## Cu3Mg2Si4Sr2Zn in Cm, No. 8
r²SCAN results
lattice constant a: 16.50 Å
lattice constant b: 4.169 Å
lattice constant c: 7.221 Å
density: 4.401 g/cm³
mean distance to the nearest neighbour: 2.590 Å
β of the conventional cell: 115.9 °

## La3N6NbY2 in C2/m, No. 12
r²SCAN results
wavelength (dip in reflectance): 710 nm
reflectance (dip in reflectance): 8 %

## La2RuZn2 in C2/m, No. 12
r²SCAN results
plasma frequency: 2.64 eV
rms Fermi velocity: 3.08 ×10⁵ m/s
resistivity times mean free path: 23.3 ×10⁻¹⁶ Ω m²
lowest plasma frequency: 2.24 eV
highest plasma frequency: 3.13 eV
resistivity times mean free path along best axis: 17.5 ×10⁻¹⁶ Ω m²

## tetragonal CuInS2(110) with a cubic GaSb(110) overlayer
r2SCAN+rVV10 results
work of separation: 0.646 J/m²
shortest distance across: 2.37 Å
interface dipole: -0.335 eV

## Al5Si in Cmmm, No. 65
GGA-PBEsol results
bulk modulus: 84 GPa

## Hf2VFeAl2 in Amm2
r²SCAN results
volume: 16.3 Å³/atom

## CoFe3 in Cmcm, No. 63
r²SCAN results
magnetic moment: 2.44 μB/atom
lab value: Fe0.75Co0.25 (alloy, Im-3m): saturation moment per atom = 2.45 μB (magnetization)

## In2La3 in I4/mmm, No. 139
r²SCAN results
remark: doubtful: it relaxed to a cell whose proportions differ from the given one's by over 8%
density of states within about 0.2 eV of the Fermi level: 1.255 states/eV per atom
elastic constant C11: 42.20 GPa
elastic constant C12: 44.31 GPa
elastic constant C13: 33.18 GPa
elastic constant C33: 36.97 GPa
elastic constant C44: 15.29 GPa

## MoN2Zn(11-20) slab in P63/mmc, No. 194, 4.3 Å film
DFT-LDA results
surface ionization energy: 4.62 eV

## tetragonal TiAl3(101)/trirutile ZnSb2O6(100)
r2SCAN+rVV10 with HSE06 band edges results
remark: this method failed a lab check: a barrier's change between two metals on one substrate
electron barrier: -0.631 eV
hole barrier: 3.44 eV

## Ge8Si3Sn in P3m1, No. 156
HSE results
calculated band gap: 0.18 eV

## Ca2Ge3MgPt4 in P-4m2, No. 115
r²SCAN results
remark: elastically unstable
density: 9.70 g/cm³

## O6PdPt2Zn in Cmmm, No. 65
r²SCAN results
isochoric specific heat at 298 K: 0.276 J/(g K)

## Ca2S4Sn(100) slab in Pnma, No. 62, terminated by Ca over 2 S
r2SCAN+rVV10 results
calculated gap at face: 2.25 eV

## Ag2FeSe4Sn in Pmn21, No. 31
r2SCAN+rVV10 results
bulk over shear modulus: 4.15
longitudinal sound speed: 3.52 km/s
transverse sound speed: 1.50 km/s
mean sound speed: 1.70 km/s
Debye temperature: 171 K
minimum lattice thermal conductivity: 0.42 W/(m K)

## Ni4P2U in P42/mnm, No. 136
r²SCAN results
mean Bader basin volume (U): 17.8 Å³
mean Bader basin volume (Ni): 10.9 Å³
mean Bader basin volume (P): 14.3 Å³

## P2Pd8Sb in C2/m, No. 12
r²SCAN results
absorption of a small sphere in water (400 to 700 nm): 20 μm²/μm³
absorption of a small sphere in water (700 to 1350 nm): 5.2 μm²/μm³

## Ga5In3O12 in Ia-3d, No. 230
evGW0 results
calculated band gap: 4.03 eV

## CeN4Pa3 in Cmmm, No. 65
r²SCAN results
states at Fermi level with spin-orbit coupling: 0.64 per eV per atom

## HgP14Pb in Pnma, No. 62, C_P, site 4c at 0.09 0.25 0.39, in the growth that favours it most
r2SCAN with HSE06 band edges results
remark: further charges may be stable
formation energy with Fermi level at valence band top (charge 0): 2.07 eV
formation energy with Fermi level at valence band top (charge -1): 2.73 eV

## CsAuF6 (cesium hexafluoroaurate) in R-3, No. 148, -3% biaxial strain in the (10-10) plane
GGA-PBEsol results
lowest optical phonon at the zone centre (negative if imaginary): 49.06 cm⁻¹
mean electronic relative permittivity: 2.537
long-wavelength refractive index (mean over directions): 1.593

## HfWGaC in P-3m1
GGA-PBEsol results
lowest optical phonon at the zone centre (negative if imaginary): 62.31 cm⁻¹
resistivity from phonons at 300 K (in the basal plane): 28.05 μΩ cm
resistivity from phonons at 300 K (along c): 111.6 μΩ cm
electron-phonon coupling constant λ: 0.546
electrons' mean free path at 300 K: 6.422 nm

## C16H17NO6 in P-1, No. 2
HSE results
calculated band gap: 2.97 eV

## K4Np3O12Rb in Im-3m, No. 229
HSE results
calculated least direct gap: 2.87 eV

## OPYZn in R-3m, No. 166, at 300 K
r²SCAN results
lattice thermal conductivity: 8.6 W/(m K)
isotopically pure lattice thermal conductivity: 8.8 W/(m K)
lattice thermal conductivity in 100 nm grains: 4.8 W/(m K)
lattice thermal diffusivity: 3.9 mm²/s
isochoric heat capacity: 2.20 MJ/(m³ K)
heat capacity weighted anharmonic linewidth percent of frequency: 2.0

## AlCs2H6Li in Fm-3m, No. 225
r²SCAN results
elastic constant C11: 22.70 GPa
elastic constant C12: 29.45 GPa
elastic constant C44: 29.69 GPa

## AuPAs in P3m1
HSE results
formation energy: 0.19 eV/atom

## AgLaSe2 in R-3m, No. 166
r²SCAN results
volume: 26.1 Å³/atom

## TiO2-II in Pbcn
r2SCANh results
magnetic moment: 0.00 μB/atom

## S3ScZr in P21/m, No. 11
r²SCAN results
mean Bader basin volume (Sc): 10.3 Å³
mean Bader basin volume (Zr): 13.2 Å³
mean Bader basin volume (S): 27.8 Å³

## Br8Tl2V3 in C2/m, No. 12
r2SCAN+U+rVV10 results
band centre from the valence band top (filled shells, Br 4p): -3.14 eV

## Nb2Ga5 in P4/mbm, neutral Nb vacancy
r²SCAN results
change of the net moment by a vacancy: 0.00 μB